| formula | symmetry | case | observed | theory | remark | result |
|---|---|---|---|---|---|---|
| Ba3AgTl2 | Cmmm | - | - | r²SCAN | - | reflectivity at 450 nm 52 %; reflectivity at 550 nm 58 %; reflectivity at 633 nm 60 %; reflectivity at 650 nm 61 % |
| Sr3Pt2Si2 | Immm | - | - | r²SCAN | - | N(E<sub>F</sub>) with SOC 0.64 per eV per atom |
| tetragonal YbHCl | P4/nmm | - | - | r²SCAN | - | B/G 1.56; P-wave velocity V<sub>P</sub> 3.57 km s⁻¹; v<sub>t</sub> 2.10 km s⁻¹; average speed of sound 2.33 km s⁻¹; Θ<sub>D</sub> 274 K; κ<sub>L</sub>,min 0.68 W/(m K) |
| triclinic Pb<sub>2</sub>B<sub>2</sub>O<sub>5</sub> | P1 | - | - | r²SCAN | signs depend on the cell's orientation | piezoelectric modulus e<sub>11</sub> -0.18 C/m2; piezoelectric modulus e<sub>12</sub> 0.06 C/m2; piezoelectric modulus e<sub>13</sub> 0.08 C/m2; piezoelectric modulus e<sub>14</sub> 0.24 C/m2; piezoelectric modulus e<sub>15</sub> -0.12 C/m2; piezoelectric modulus e<sub>16</sub> -0.15 C/m2 |
| RhWO5 | Pmma | - | - | GGA-PBEsol | - | average DOS within approximately ±0.4 eV of the Fermi level 0.343 states/eV per atom; degree of spin polarisation around E<sub>F</sub> 6.69 %; maximum site-projected spin moment 0.124 μ_B |
| Ra2Sr2Sb2O | I4/mmm | - | - | r2SCAN+rVV10 | - | mean Bader basin volume V<sub>Bader</sub> of Ra 35.3 Å³; mean Bader basin volume V<sub>Bader</sub> of Sr 19.4 Å³; mean Bader basin volume V<sub>Bader</sub> of Sb 55.9 Å³; mean Bader basin volume V<sub>Bader</sub> of O 18.0 Å³ |
| monoclinic potassium thallium magnesium bromide KTlMgBr<sub>4</sub> | P2<sub>1</sub>/m | - | - | r2SCAN+rVV10 | - | K 3p electron count per atom (filled states) 6.0; barycentre of the filled part of the K 3p band referenced to the valence band edge E<sub>v</sub> -11.95 eV; Tl 6s electron count per atom (filled states) 2.0; barycentre of the filled part of the Tl 6s band referenced to the valence band edge E<sub>v</sub> -3.05 eV; Tl 6p electron count per atom (filled states) 0.8; Br 4p electron count per atom (filled states) 5.6 |
| orthorhombic strontium lead oxide Sr<sub>2</sub>PbO<sub>4</sub> | Pbam | - | formation enthalpy -1565 kJ/mol, or -2.317 eV/atom (powder, 298.15 K, isoperibol solution calorimetry in 6M HCl) | r²SCAN | - | heat of formation -2.27 eV/atom |
| VCoSb | F-43m | - | - | r²SCAN | - | mean Bader basin volume V<sub>Bader</sub> of V 11.4 Å³; mean Bader basin volume V<sub>Bader</sub> of Co 14.5 Å³; mean Bader basin volume V<sub>Bader</sub> of Sb 23.1 Å³ |
| rhombohedral gold tin selenide AuSnSe<sub>2</sub> | R-3m | - | - | r2SCAN+rVV10 | - | plasma energy 3.28 eV; Fermi velocity v<sub>F</sub> (rms) 5.13 ×10⁵ m/s; ρ<sub>0λ</sub> product 24.2 ×10⁻¹⁶ Ω m²; ħω_p,min 2.85 eV; Drude plasma energy (maximum over directions) 4.01 eV; ρλ product along the best axis 16.1 ×10⁻¹⁶ Ω m² |
| monoclinic Ca<sub>2</sub>ZrSi<sub>4</sub>O<sub>12</sub> | P2<sub>1</sub>/m | 300 K | - | r²SCAN | - | median mean free path Λ of thermal energy carriers 8.5 nm; thermal-conductivity-weighted median phonon group velocity 2.9 km s⁻¹; median heat-carrier lifetime 2.9 ps |
| orthorhombic Au<sub>3</sub>GeBi<sub>2</sub> | Imm2 | - | - | r²SCAN | - | Au–Ge nearest-neighbor distance 2.59 Å; Au–Bi nearest-neighbor distance 2.99 Å |
| monoclinic Mg-Mn-Pt-Ga compound MgMnPt<sub>4</sub>Ga<sub>2</sub> | C2/m | - | - | r²SCAN | - | product of resistivity and electron mean free path along the least favourable axis 24.8 ×10⁻¹⁶ Ω m²; spin polarization P of the electric current 9 % |
| trigonal bismuth cobalt oxide BiCo<sub>2</sub>O<sub>6</sub> | P-31m | neutral O vacancy | - | r²SCAN | - | change in net spin moment caused by a single vacancy 3.19 μ_B |
| monoclinic NOF<sub>3</sub> | P2<sub>1</sub>/c | - | - | BSE on r2SCAN | - | linear dichroism in F K-edge XAS 8.31 Mb; E<sub>CBM</sub> − E<sub>peak</sub> for the first F K-edge XANES peak (BSE) 7.1 eV |
| Hg2PbS3 | P-3m1 | - | - | SCAN | doubtful: it includes the strain energy of another functional's geometry | heat of formation -0.20 eV/atom |
| trigonal sodium indium gallium chloride NaInGa<sub>2</sub>Cl<sub>8</sub> | P-3 | - | - | r2SCAN+SOC | - | spin splitting ΔE<sub>VB</sub> 0.00 meV; linear-in-k valence-band spin-splitting parameter 0.00 eV Å; spin splitting Δ<sub>CB</sub> 0.00 meV; SOC-induced spin-splitting parameter α (conduction band) 0.00 eV Å |
| Ir2RhGa6 | P-3m1 | neutral Ir vacancy, 36-atom cell | - | WC | - | average DOS within approximately ±0.4 eV of the Fermi level 0.430 states/eV per atom |
| monoclinic ordered Sc<sub>2</sub>Te<sub>2.5</sub>S<sub>0.5</sub> | C2/m | p-type conduction | - | r2SCAN+SOC | The undoped crystal's own electrons and holes change the coefficient by 10 μV/K or more up to 10²¹ per cm³ at 300 K, up to 10²¹ at 600 K and up to 10²¹ at 900 K, and the second set's often at heavier doping and lower temperature too. Those values, of which some even have their sign reversed, hang on the overlap, and on giving electrons and holes the same relaxation time. r2SCAN can close a real gap | Seebeck coefficient α for a doping density of 1e+21/cm³ at 600 K 16 μV/K |
| tetragonal yttrium zirconium germanide YZrGe | P4/nmm | - | - | HSE | - | calculated electronic band gap 0.00 eV |
| Sr16Ti8O31 | P-1 | - | - | r2SCAN+U | - | magnetic moment 0.04 μB per atom |
| tetragonal Sc-Hf-Ti-In compound Sc<sub>4</sub>HfTiIn<sub>6</sub> | I4/mmm | - | - | N12 | - | average DOS within approximately ±0.4 eV of the Fermi level 0.904 states/eV per atom; maximum site-projected spin moment 0.000 μ_B |
| trigonal potassium palladium chromium oxide KPdCr<sub>2</sub>O<sub>8</sub> | P-3 | - | - | r²SCAN | - | volume per atom 14.2 Å3/atom |
| C18H12ClN5 | P-1 | - | - | r2SCAN+rVV10 | - | m<sub>h</sub>* at 14° from [111] 7.8 m0; m<sub>h</sub>* at 20° from [01−1] 14 m0; effective mass of holes at 14° to the a-axis 19 m0 |